β-NiS: theory against experiment

Lattice constant a: measured: 9.59 Å (millerite type, low-temperature phase); 9.616 Å (millerite, 298 K, X-ray diffraction); 9.62 Å (millerite); 9.612 Å (millerite) | calculated: B3LYP 10.03 Å; vdW-DF2 9.919 Å; rev-vdW-DF2 9.519 Å; DFT (LDA) 9.311 Å; DFT-PBEsol 9.414 Å; DFT-HSE06 9.879 Å; DFT-PBE 9.575 Å; DFT-r2SCAN 9.505 Å; r2SCAN+rVV10 9.465 Å; revPBE 9.646 Å; r2SCANh 9.773 Å; revTPSS 9.473 Å; OFR2 9.469 Å; PBE0 9.879 Å
Bulk modulus: measured: 111 GPa (single crystal, single-crystal X-ray diffraction to 34.7 GPa) | calculated: DFT-r2SCAN 75 GPa; PET-OMAD-S (machine-learned potential) 143.2 GPa; DFT-PBEsol 144.8 GPa
Density: measured: 5.5 g/cm³ (millerite, specific gravity); 5.3 g/cm³ (millerite); 5.41 g/cm³ (millerite) | calculated: DFT-PBEsol 5.713 g/cm³; DFT-PBE 5.44 g/cm³; r2SCAN+rVV10 5.52 g/cm³; DFT-r2SCAN 5.43 g/cm³
Highest zone-center phonon (calculated without LO-TO splitting): measured: 370 cm⁻¹ (Raman) | calculated: DFT-PBEsol 391.5 cm⁻¹; PET-OMAD-S (machine-learned potential) 385.1 cm⁻¹
Heat capacity at 300 K: measured: 47.1 J/(mol K) (heat capacity, γ, 298.15 K); 47.1 J/(mol K) (heat capacity, 298.15 K, evaluated compilation); 11.26 cal/(mol K) (heat capacity, γ, 298 K); 47.112 J/(mol K) (heat capacity, β (rhombohedral), single crystal, 298.15 K) | calculated: DFT-PBEsol 45.66 J/(K mol NiS); PET-OMAD-S (machine-learned potential) 45.06 J/(K mol NiS)
Lattice constant c: measured: 3.16 Å (millerite) | calculated: DFT (LDA) 3.072 Å; DFT-HSE06 3.158 Å; DFT-PBEsol 3.094 Å; rev-vdW-DF2 3.138 Å; LAK 3.218 Å; r2SCANh 3.161 Å; MS2 3.159 Å; r2SCAN+D4 3.119 Å; DFT-r2SCAN 3.125 Å; DFT-PBE 3.143 Å; vdW-DF2 3.28 Å; rVV10 3.187 Å; revPBE 3.164 Å; PBE0 3.154 Å